r2SCAN+rVV10 predicts that SrInSnH (space group P3m1) has a mean electron mass of 0.23 electron masses. r²SCAN predicts that YCo2Ga3 (space group P6/mmm) has a states at the Fermi level of 0.45 per eV per atom. r2SCAN+rVV10 with HSE06 band edges gives substitutional Cl on the S site in AuAsS (space group Pca21) (at the allowed chemical potentials that minimize its formation energy) a formation energy with Fermi level in mid gap of 1.39 eV. r²SCAN gives LaPd2BiSb (space group P4/nmm) a density of 9.47 g/cm³. DD-RSH-CAM gives N vacancy in c-Zr3N4 (space group I-43d) (remark: further charges may be stable) a transition level above valence band (+3/+2) of 0.58 eV, a transition level below conduction band (+3/+2) of 0.87 eV, a transition level above valence band (+2/+1) of 0.80 eV, a transition level below conduction band (+2/+1) of 0.65 eV, a transition level above valence band (+1/0) of 1.44 eV and a transition level below conduction band (+1/0) of 0.00 eV. HSE06, with r2SCAN's spin-orbit correction predicts that tetragonal cadmium diphosphide has a calculated band gap in the photodiode of 2.13 eV. r²SCAN predicts that CdZn4O5 (space group I-4m2) has an elastic constant (C11) of 203 GPa, an elastic constant (C12) of 84.6 GPa, an elastic constant (C13) of 130 GPa, an elastic constant (C33) of 167 GPa, an elastic constant (C44) of 46.0 GPa and an elastic constant (C66) of 16.8 GPa. r²SCAN gives Cs2K4Mg2O5 (space group C2/m) a quadrupole coupling size (Mg) of 31.7 MHz and a highest NQR line (Mg) of 9.47 MHz. r2SCAN+rVV10 with HSE06 band edges gives the Mo vacancy in WMoS4 (space group Cmm2) (at the allowed chemical potentials that minimize its formation energy) (remark: further charges may be stable) a formation energy with Fermi level in mid gap of 3.51 eV. r²SCAN gives X2-scandium monosilicate a rms displacement along one axis at 298 K (Sc) of 0.070 Å, a rms displacement along one axis at 298 K (Si) of 0.060 Å and a rms displacement along one axis at 298 K (O) of 0.084 Å. r²SCAN gives La7Ir5In6Ge3 (space group P-6) a states at the Fermi level of 0.77 per eV per atom. r2SCAN+rVV10 with HSE06 band edges predicts that Mg(0001)/1L-GaSe (remark: this method failed a lab check: a barrier's change between two contacts, against spectra) has an electron barrier of 0.572 eV and a hole barrier of 2.42 eV. r²SCAN predicts that SrAl3 (space group P63/mmc) has a spin polarisation of the current, negative for the minority spin of 0.00 %, a lowest plasma frequency of any direction of 3.87 eV, a highest plasma frequency of any direction of 4.22 eV, a resistivity times mean free path of 18.9 10⁻¹⁶ Ω m², a resistivity times mean free path, along the best axis of 18.8 10⁻¹⁶ Ω m² and a resistivity times mean free path, along the worst axis of 18.9 10⁻¹⁶ Ω m². HSE gives RhCuTe4 (space group P2/m) (ε = +1.6% along [100], all other strain components zero) a density of states within about 0.2 eV of the Fermi level of 0.216 states/eV per atom. DD-r2SCANH predicts that zircon-type scandium orthovanadate (space group I41/amd) has a calculated widest gap near the Fermi level of 4.898 eV and a calculated gap between filled and empty levels of 4.898 eV. As measured, it has an optical gap of 3.49 eV (77 K, lowest band of the luminescence excitation spectrum). r2SCAN+rVV10 predicts that NbS2/1L-HfS2 has a unrelaxed work of separation of 0.258 J/m², a spacing of 3.27 Å, a work function of the contact of 6.29 eV and a change of vacuum level on adding the sheet of -0.122 eV. r²SCAN predicts that Ru2CuAl (space group P4/mmm) has a resistivity at 300 K of 11.7 μΩ cm. HSE06 + SOC gives holes in BaCaAs2 (space group P-62m) a Seebeck coefficient at 900 K (doping 1e+18 per cm³) of -224 μV/K, a Seebeck coefficient at 900 K (doping 1e+19 per cm³) of 41 μV/K, a Seebeck coefficient at 900 K (doping 1e+20 per cm³) of 224 μV/K and a Seebeck coefficient at 900 K (doping 1e+21 per cm³) of 95 μV/K. r²SCAN gives Li6Eu2P5 (space group I4/mmm) a volume of 17.3 Å³ per atom. r2SCAN+rVV10 gives glassy Al0.54La0.46O1.09N0.27 (remark: a learned potential made the glass) a density of 4.922 g/cm³, a Young's modulus of 100.517 GPa, a mean coordination of the cations of 5.312, a mean bond length of 2.223 Å and a formation energy of -3.024 eV/atom. r2SCAN+rVV10 gives Sr2ZnSbP (space group P21/m) (at 300 K) a median free path (heat carriers) of 19 nm, a median speed (heat carriers) of 1.9 km/s and a median lifetime (heat carriers) of 9.7 ps. r²SCAN predicts that RhIr3Ga4 (space group P4/mmm) has a resistivity times mean free path along worst axis of 17.9 ×10⁻¹⁶ Ω m². r²SCAN predicts that AgZn2InSe4 (space group I-42m) (-1.5% (001) biaxial strain) has a lowest optical phonon at the zone centre (negative if imaginary) of 43.87 cm⁻¹. r²SCAN gives potassium orthogermanate (space group P21/c) an elastic constant (C44) of 3.7 GPa, an elastic constant (C55) of 16.6 GPa, an elastic constant (C66) of 8.7 GPa, an elastic constant (C15) of -1.4 GPa, an elastic constant (C25) of -2.0 GPa and an elastic constant (C35) of -0.3 GPa. r²SCAN predicts that melt-quenched amorphous Ni50Pd50 (remark: a learned potential made the glass; some cells are partly ordered; not converged) has a thermopower at 300 K of 3.4 μV/K. HSE predicts that Ag substituting for Bi in rhombohedral Bi (space group R-3m) (1 in 32) (remark: doubtful) has a substitution energy of 1.29 eV. r2SCAN+rVV10 gives glassy TiO2-Bi2O3-SiO2 (molar ratio 88.5:4.2:7.3) (remark: a learned potential made the glass) a density of 4.25 g/cm³. r2SCAN+rVV10 predicts that amorphous C61B39 at 3.122 g/cm³ (remark: a learned potential made the glass; the glass is under strong stress; this method failed its lab check; its conductivities tend to be low) has a Allen-Feldman thermal conductivity (100 K) of 0.462 W/(m K), a Allen-Feldman thermal conductivity (150 K) of 0.912 W/(m K), a Allen-Feldman thermal conductivity (200 K) of 1.37 W/(m K), a Allen-Feldman thermal conductivity (250 K) of 1.78 W/(m K), a Allen-Feldman thermal conductivity (400 K) of 2.64 W/(m K) and a Allen-Feldman thermal conductivity (500 K) of 2.97 W/(m K). GGA-PBEsol gives Ca2GdO3 (space group P-3m1) (remark: not the ground state; without LO-TO splitting) a top optical phonon of 443 cm⁻¹. r2SCAN+rVV10 gives the anti-anatase-structured Mo2N(101)–Ag(001) interface a work of separation of 2.01 J/m², a work of adhesion (at most twice the metal's surface energy) of 2.01 J/m², a contact angle of 56 degrees and a spacing of 2.03 Å. HSE gives SrMnN2 (space group P21/c) an electronic permittivity of 10.3, a refractive index of 3.21, a birefringence of 1.286, a reflectance below the gap of 0.275 and an electronic polarisability of 10.4 Å³ per formula unit. r2SCAN + SOC predicts that C12H14B2F8N2 (space group P21/c) has a valence spin splitting of 0.00 meV, a valence spin splitting coefficient α of 0.00 eV Å, a conduction spin splitting of 0.00 meV and a conduction spin splitting coefficient α of 0.00 eV Å.